First-principles data

compound	space group	case	theory	remark	result	expt.
hexagonal ScAl2	P6/mmm, #191	-	r2SCAN-L	-	calculated band gap 0.0 eV	ScAl2 (C15 (Cu2Mg type), Fd-3m): band gap = 0 eV (a metal, no gap)
antiperovskite Ca3BiN	Pm-3m	-	DFT-r2SCAN	-	energy above the ground-state hull 0.0 meV atom⁻¹; atomization energy per atom 3.88 eV per atom; crystal density 4.89 g/cm^3; ΔE_f with SOC -1.199 eV per atom	-
orthorhombic Cd2ZnSe2S	Cmc21, #36	-	r2SCAN+rVV10	-	calculated band gap 1.5 eV	-
rhombohedral Sc2InGa2N5	R3m, #160	at a pressure of 1.5 GPa	DFT-PBEsol	-	cell volume per atom 11 Å³/atom	-
orthorhombic WCoPt	Imm2, #44	-	DFT-r2SCAN	-	unsigned on-site spin magnetic moment (Co, w/ SOC) 1.29 μ_B	-
orthorhombic CBr3F	Pnma, #62	-	r2SCAN+rVV10 shifted to the HSE06 gap	-	static refractive index n(0) 1.77; ion-clamped dielectric constant 3.14; refractive index at a wavelength of 589 nm 1.80; long-wavelength birefringence 0.170; birefringence value (Δn) at λ = 589 nm 0.188; Abbe no. 33	-
half-Heusler TmNiBi(110) slab	-	top layer TmNiBi, then TmNiBi	DFT-r2SCAN	-	surface energy σ 1.3 J/m^2	-
tetragonal Bi2O2Se	I4/mmm, #139	at a pressure of 2.5 GPa	DFT-r2SCAN	-	lowest zone-center optical phonon frequency (negative if imaginary) 48.40 1/cm; mean κ_lat (T = 300 K) 2.935 W m⁻¹ K⁻¹; phonon thermal conductivity κ_ph in the plane normal to c at 300 K 3.513 W m⁻¹ K⁻¹; κ_ph ∥ c at 300 K 1.780 W m⁻¹ K⁻¹; average κ_L at 300 K (isotopically pure) 2.955 W m⁻¹ K⁻¹	Bi2O2Se (I4/mmm) at ambient pressure: thermal conductivity = 1 W/(m K) (polycrystal, 295 K, measured total); Bi2O2Se (I4/mmm) at ambient pressure: thermal conductivity = 1.74 W/(m K) (single crystal, in the basal plane, 300 K, frequency-domain thermoreflectance), thermal conductivity = 0.92 W/(m K) (single crystal, along c, 300 K, frequency-domain thermoreflectance)
Pnma Ni2Si(001) deposited on P42/mnm TiO2(100)	-	-	r2SCAN+rVV10	this method failed a lab check: work of separation	W_sep 1.27 J/m^2	-
ZrNbMn2	P4/mmm	-	DFT-r2SCAN	-	electronic DOS at the Fermi energy 0.91 per eV per atom	-
Au2InAl2	P63/mmc	-	DFT-r2SCAN	-	ε″ (interband, 0.5 eV) 74; ε″ (interband, 0.75 eV) 59; ε″ (interband, 1 eV) 50; ε″ (interband, 1.25 eV) 25; ε″ (interband, 1.5 eV) 14; ε″ (interband, 2 eV) 14	-
Ba3YSb3	C2/c	-	r2SCAN+rVV10	-	energy above the ground-state hull 0.0 meV atom⁻¹; atomization energy per atom 4.11 eV per atom; crystal density 5.33 g/cm^3; ΔE_f with SOC -1.340 eV per atom	-